trigonal Ba₆N₃I₂Cl [#164] / r2SCAN+rVV10 / hole mass (in the ab plane): 1.8 m_e / hole mass (along c): 4.4 m_e
GaSb3(PO4)6 [R3] / r2SCAN / hole mass (in the ab plane): 18 m_e / hole mass (along c): 4.2 m_e
monoclinic CaGaO₂Br [#12] / r2SCAN / hole mass (along b): 0.66 m_e / hole mass (along a): 4.9 m_e
Rb3DyHo2O6 [C2/m] / r2SCAN / hole mass (along a): 1.9 m_e / hole mass (along b): 2.0 m_e / hole mass (normal to the ab plane): 3.5 m_e
6H-zinc sulphide / r2SCAN / hole mass (in the ab plane): 1.0 m_e / hole mass (along c): 1.2 m_e; vs observed: ZnS (wurtzite, P63mc): hole mass 0.49 m_e (in the basal plane, top valence band (Γ9)), hole mass 1.4 m_e (along c)
trigonal EuMg₂Bi₂ [#164] / r2SCAN+rVV10 / hole mass (in the ab plane): 1.2 m_e / hole mass (along c): 11 m_e; vs observed: hole mass 0.32 m_e (single crystal, density-of-states mass from room-temperature Seebeck and Hall data)
monoclinic RbKGeS₃ [#12] / r2SCAN+rVV10 / hole mass (along b): 1.8 m_e / hole mass (at 11° from the normal to the ab plane): 3.2 m_e / hole mass (at 11° from a): 10 m_e
monoclinic TaNbPt₂Ga₂ [#6] / r2SCAN / hole mass (at 14° from the normal to the ab plane): 0.37 m_e / hole mass (at 14° from a): 0.38 m_e / hole mass (along b): 0.39 m_e
monoclinic LaMgFeSnO₆ [#7] / r2SCAN+U / hole mass (at 11° from a): 2.7 m_e / hole mass (along b): 3.0 m_e / hole mass (at 11° from the normal to the ab plane): 14 m_e
trigonal RbLiPbCl₆ [#149] / r2SCAN+rVV10 / hole mass (in the ab plane): 6.4 m_e / hole mass (along c): 43 m_e
Na5AgBr6 [C2/m] / r2SCAN+rVV10 / hole mass (at 5° from [101]): 1.2 m_e / hole mass (along b): 3.0 m_e / hole mass (at 5° from [10−1]): 18 m_e
6H-perovskite Ba₃CaSb₂O₉ / r2SCAN / hole mass (along b): 4.2 m_e / hole mass (at 4° from a): 7.6 m_e / hole mass (at 4° from the normal to the ab plane): 14 m_e
hexagonal gallium(III) sulfide (Ga₂S₃) [#178] / r2SCAN / hole mass (in the ab plane): 3.1 m_e / hole mass (along c): 0.54 m_e
orthorhombic C₃H₂N₆O₂ [#19] / r2SCAN+rVV10 / hole mass (along a): 36 m_e / hole mass (along b): 37 m_e
monoclinic Na₃B₅O₈S [#14] / r2SCAN / hole mass (along b): 2.6 m_e / hole mass (along c): 8.0 m_e
Tl2SrTa2O7 [I4/mmm] / r2SCAN / hole mass (in the ab plane): 1.0 m_e / hole mass (along c): 9.9 m_e
Rb2Pb2Ti2O7 [P-3m1] / r2SCAN / hole mass (in the ab plane): 1.8 m_e / hole mass (along c): 1.2 m_e
monoclinic Ca₂(O₂)Cl₂ [#12] / r2SCAN+rVV10 / hole mass (along a): 1.4 m_e / hole mass (along b): 2.8 m_e
triclinic C₂₂H₂₂Ag₂N₈O₆S₂ [#2] / r2SCAN+rVV10 / hole mass (at 8° from b): 7.7 m_e / hole mass (at 7° from the normal to the ab plane): 16 m_e / hole mass (at 5° from the normal to the bc plane): 43 m_e
orthorhombic Cs₂BeGeO₄ [#70] / r2SCAN / hole mass (along a): 2.4 m_e / hole mass (along b): 12 m_e
trigonal Rb₃LiCd₂H₈ [#164] / r2SCAN / hole mass (in the ab plane): 2.5 m_e / hole mass (along c): 1.1 m_e
trigonal TlSrLaBr₆ [#163] / r2SCAN+rVV10 / hole mass (in the ab plane): 0.80 m_e / hole mass (along c): 0.89 m_e
triclinic C₁₁H₁₃ClN₂O [#2] / r2SCAN+rVV10 / hole mass (at 16° from a): 5.3 m_e / hole mass (at 21° from [111]): 11 m_e / hole mass (at 17° from [01−1]): 20 m_e
CaZn(AsO4)F [C2/c] / r2SCAN / hole mass (at 3° from a): 1.6 m_e / hole mass (along b): 6.2 m_e / hole mass (at 3° from the normal to the ab plane): 8.8 m_e
trigonal Li₂BaMg(PO₄)₂ [#147] / r2SCAN / hole mass (in the ab plane): 3.7 m_e / hole mass (along c): 8.3 m_e
orthorhombic Cs₂PbCl₃F [#71] / r2SCAN+rVV10 / hole mass (along b): 0.23 m_e / hole mass (along a): 0.41 m_e
CsMo2O3(PO4)2 [P21/c] / r2SCAN+U / hole mass (along b): 5.6 m_e
hexagonal RbBaSb [#194] / r2SCAN+rVV10 / hole mass (in the ab plane): 0.40 m_e / hole mass (along c): 0.12 m_e
NaSrCuS2 [P2/c] / r2SCAN / hole mass (at 7° from a): 0.85 m_e / hole mass (along b): 1.6 m_e / hole mass (at 7° from the normal to the ab plane): 1.6 m_e
monoclinic FrAgPS₃ [#12] / r2SCAN+rVV10 / hole mass (along b): 1.1 m_e / hole mass (at 12° from [10−1]): 2.6 m_e / hole mass (at 16° from [101]): 7.9 m_e
NaPaBr4 [C2/m] / r2SCAN+rVV10 / hole mass (along b): 1.5 m_e
tetragonal lithium pyrosilicate (Li₆Si₂O₇) [#113] / r2SCAN / hole mass (in the ab plane): 14 m_e / hole mass (along c): 5.3 m_e